Calculated properties

| crystal | space group | system | functional | result | experiment |
|---|---|---|---|---|---|
| rhombohedral rubidium scandium titanium selenide Rb$_3$Sc$_3$TiSe$_8$ | #166 | - | r2SCAN+rVV10 | conduction-band density-of-states effective mass 2.0 m_0; effective density of states at the conduction band edge at 300 K 7.2e+19 cm⁻³; energy offset of the second conduction band from the first 0.02 eV; hole effective mass 0.53 m_0; DOS effective mass m*$_{DOS}$ (holes) 1.4 m_0; VB effective density of states at 300 K 4.3e+19 cm⁻³ | - |
| monoclinic strontium copper silicide Sr$_2$Cu$_2$Si | #15 | - | r2SCAN meta-GGA | unscreened plasma frequency 1.88 eV; rms Fermi velocity ⟨v_F²⟩^(1/2) 3.79 ×10⁵ m/s; ρ$_0$ × λ 57.6 ×10⁻¹⁶ Ω m²; min. plasma freq. 1.38 eV; maximum Drude plasma frequency 2.47 eV; ρ$_{0λ}$ along the best axis 36.4 ×10⁻¹⁶ Ω m² | - |
| Rb3Ag2PdBr9 | P-3m1 | - | r2SCAN+rVV10 | resistivity–mean free path product along the worst axis 62.6 ×10⁻¹⁶ Ω m² | - |
| monoclinic hafnium cobalt rhodium antimonide Hf$_2$CoRhSb$_2$ | #6 | - | r2SCAN shifted to the HSE06 gap | computed offset of the absorption onset above the band gap 0.85 eV; direct absorption onset at α = 10 μm⁻¹ 2.21 eV; direct-transition absorption coefficient α(589 nm) 3.4 per μm; theoretical maximum power conversion efficiency of a 0.5 μm thick solar cell from direct absorption 13.0 % | - |
| orthorhombic Cu$_2$GeSe$_3$ | - | - | DFT (PBEsol) | formation energy from the elements -0.2 eV atom⁻¹ | formation enthalpy = -173.9 kJ/mol (298 K, EMF) |
| alpha-cristobalite SiO2 | P41212 | +1% uniaxial strain along [001] | BKS (force field) | cell volume per atom 13 Å³ per atom | unstrained SiO2 (P41212): volume = 14.40 Å³/atom (338 K, diffraction) |
| orthorhombic intermetallic La$_6$Zn$_5$Bi | #65 | - | r2SCAN meta-GGA | absorption cross section per unit volume of a small sphere in water from 400 to 700 nm 20 μm²/μm³; absorption cross section per unit volume of a small sphere in water from 700 to 1350 nm 4.3 μm²/μm³ | - |
| Cs2MoI2Cl4 | I4/mmm | - | r2SCAN+U+rVV10 | electric field gradient V$_{zz}$ at Cs 4.22 ×10²¹ V/m²; Cs-site field-gradient asymmetry parameter 0.00; magnitude of C$_Q$(Cs) 0.350 MHz; max. NQR freq. (Cs) 0.075 MHz; electric field gradient V$_{zz}$ at Mo -12.0 ×10²¹ V/m²; Mo-site field-gradient asymmetry parameter 0.00 | - |